- Er2Mo2C3 (C2/m, Z = 2, diffraction): volume of the conventional unit cell (lab-measured) 200.9 Å³, or 14.35 Å³ per atom
- MnAlGe (P4/nmm, 6 atoms per cell, diffraction): volume of the conventional unit cell (lab-measured) 90.89 Å³, or 15.15 Å³ per atom
- FeTiO3 (ilmenite, R-3, hexagonal axes, 30 atoms per cell): volume of the conventional unit cell (lab-measured) 316 Å³, or 10.53 Å³ per atom
- PbTe (Fm-3m, Z = 4, 295 K, synchrotron X-ray powder diffraction): volume of the conventional unit cell (lab-measured) 270.2 Å³, or 33.78 Å³ per atom